Measured properties

Cs4V2S4O3 (Pnma, 52 atoms per cell, diffraction) was studied experimentally, and its unit-cell volume equals 1430 Å³.